{"compound": "Ga2Sc2MgO7", "space_group": "P6_3mc", "method": "r2SCAN", "mass density [g/cm³]": 4.55, "E_hull (compound itself excluded from the hull) [meV atom⁻¹]": 50, "cohesion energy [eV per atom]": 5.90}
{"compound": "PaPbTl2Cl8", "space_group": "Pmmm", "method": "r2SCAN+rVV10 shifted to the HSE06 gap", "n_a(589 nm)": 1.93, "refractive index for 589 nm light polarised parallel to the b-axis": 1.95, "refractive index at 589 nm for light polarized along c": 1.94}
{"compound": "VMoRh2", "space_group": "Cmmm", "method": "r2SCAN", "stiffness coefficient c44 [GPa]": 155, "stiffness coefficient c55 [GPa]": 53.0, "stiffness coefficient c66 [GPa]": 153}
{"compound": "Cu3Zn", "space_group": "P63/mmc", "method": "r2SCAN", "interband imaginary permittivity ε″ at 0.5 eV": 9.4, "interband imaginary permittivity ε″ at 0.75 eV": 5.9, "interband imaginary permittivity ε″ at 1 eV": 9.6, "interband imaginary permittivity ε″ at 1.25 eV": 27, "interband imaginary permittivity ε″ at 1.5 eV": 18, "interband imaginary permittivity ε″ at 2 eV": 7.2}
{"compound": "RuGaF6", "space_group": "R-3", "system": "at a temperature of 600 K", "method": "r2SCAN", "50% thermal conductivity accumulation frequency at 100 nm grain size [cm^-1]": 83, "90% thermal conductivity accumulation frequency at 100 nm grain size [cm^-1]": 222}
{"compound": "LaCuTe2", "space_group": "P21/c", "method": "HSE06", "computed bandgap [eV]": 1.21}
{"compound": "Gd2S3-type Y2O3", "space_group": "Pnma", "method": "r2SCAN", "K_0 [GPa]": 156, "observed": "Y2O3 (Ia-3): bulk modulus = 149.5 GPa (single crystal, Brillouin scattering)"}
{"compound": "Sn2Hf5C3", "space_group": "R-3m", "method": "r2SCAN", "interband imaginary permittivity ε″ at 3 eV": 14, "interband imaginary permittivity ε″ at 5 eV": 9.9}
{"compound": "Nb3MoSe8", "space_group": "Pm", "method": "r2SCAN+rVV10", "electric field gradient V_zz at Mo [×10²¹ V/m²]": -7.24, "Mo-site field-gradient asymmetry parameter": 0.28, "magnitude of C_Q(Mo) [MHz]": 3.85, "highest nuclear quadrupole resonance frequency of molybdenum [MHz]": 1.14}
{"compound": "Mn3Ba2Sb2O2", "space_group": "I4/mmm", "method": "r2SCAN", "stiffness coefficient c11 [GPa]": 104, "stiffness coefficient c12 [GPa]": 45.6, "stiffness coefficient c13 [GPa]": 33.2, "stiffness coefficient c33 [GPa]": 72.1, "stiffness coefficient c44 [GPa]": 41.3, "stiffness coefficient c66 [GPa]": 50.8}
{"compound": "Ba3Al10GeO20", "space_group": "C2/m", "method": "r2SCAN shifted to the HSE06 gap", "refractive index for 589 nm light polarised parallel to the b-axis": 1.71, "index of refraction at 589 nm along a principal axis tilted 8° from a": 1.71, "589 nm index of refraction with vibration direction nearly normal to (001)": 1.73}
{"compound": "V2(HPO4)3(PO4)", "space_group": "P1", "method": "r2SCAN+U", "computed bandgap [eV]": 0.92}
{"compound": "ZnRu2V", "space_group": "P4/mmm", "system": "at a pressure of 8 GPa", "method": "r2SCAN", "min. optical phonon freq. at Γ (imag. as negative) [cm^-1]": 109.0}
{"compound": "PaHBr2", "space_group": "R3m", "method": "r2SCAN+rVV10", "computed bandgap [eV]": 0.00}
{"compound": "Ga2Ni3Sc", "space_group": "C2/m", "system": "spin-unpolarized", "method": "r2SCAN", "computed bandgap [eV]": 0.00}
{"compound": "CaFeO2", "space_group": "P-421m", "system": "at 600 K", "method": "r2SCAN+U", "lattice contribution to the thermal conductivity along a within one grain of size 100 nm [W/m·K]": 4.1, "lattice thermal conductivity along the b axis within a single 100 nm grain [W/m·K]": 4.1, "single-grain lattice thermal conductivity κ_l (c axis, 100 nm grain) [W/m·K]": 2.5}